| crystal | symmetry | case | functional | remark | result | lab value |
|---|---|---|---|---|---|---|
| tetragonal Nb3Ge2 | P4/mbm, #127 | - | DFT-r2SCAN | - | plasma energy ħω_p 3.7 eV; root mean square electron velocity on the Fermi surface 0.37 ×10⁶ m/s; N(EF) for both spins 0.66 per eV per atom; electron–phonon coupling constant λ 0.89; transport electron-phonon coupling constant 0.88; phonon energy at 50% of the integrated transport EPC strength λtr 16 meV | - |
| hexagonal GaN | - | r2SCAN-optimized structure | DFT-HSE06 | - | calculated Eg 3.19 eV | band gap 3.4 eV (wurtzite, optical) |
| NH4CoBr3 | P-1 | - | r2SCAN+U+rVV10 | - | average volume per atom 16.1 Å3/atom | - |
| tetragonal FeGa3(001) contacted by WC-type MoP(10-10) | - | - | r2SCAN+rVV10 with HSE06 band edges | this method failed a lab check: a barrier's change between two metals on one substrate | barrier height ΦBn 0.272 eV; barrier height ΦBp 0.649 eV | - |